Computed values

Calculations on Sc2TeSe2 (No. 71) with r2SCAN+rVV10 yield a vibrational Helmholtz free energy at 50 K of 28 meV atom⁻¹, a vibrational Helmholtz free energy at 100 K of 23 meV atom⁻¹, a vibrational Helmholtz free energy at 200 K of 1 meV atom⁻¹, a vibrational Helmholtz free energy at 298 K of -31 meV atom⁻¹, a vibrational Helmholtz free energy at 600 K of -175 meV atom⁻¹ and a vibrational Helmholtz free energy at 1000 K of -425 meV atom⁻¹. Calculations on Li(H2Se)(SeH) (No. 12) with r2SCAN+rVV10 yield an average Bader charge of Li of 0.88 e, an average Bader charge of H of 0.00 e and an average Bader charge of Se of -0.44 e. With r²SCAN, we obtain for NiInSe2 (Cc) an In quadrupolar coupling constant C_Q (absolute value) of 27.9 MHz and a frequency of the uppermost In NQR line of 4.31 MHz. Experiment gives ZnCr2S4 (Fd-3m) a bulk modulus of 96 GPa (300 K, synchrotron powder XRD in a diamond anvil cell with helium). Calculations on spinel zinc thiochromite with r²SCAN yield a K_0 of 96 GPa. With PBEsol, we obtain for In3Ga3As2Bi4 (No. 25) a mean density of states in a window of roughly ±0.4 eV centred on E_F of 0.139 states/eV per atom. Calculations on Ba3In2O5Se (No. 123) with r²SCAN yield a 298 K rms displacement ⟨u_c²⟩^(1/2) of selenium atoms of 0.156 angstrom and a u_rms,⊥c(Se, 298 K) of 0.097 angstrom. Calculations on Na3In2Hf4N8F (No. 164) with HSE06 yield a computed minimum direct band gap of 3.93 eV, a D_calc of 8.37 g/cm^3 and an energy relative to competing phases of 85 meV atom⁻¹. With rVV10, we obtain for C14H4O12 (No. 2) an average volume per atom of 10.1 A^3/atom.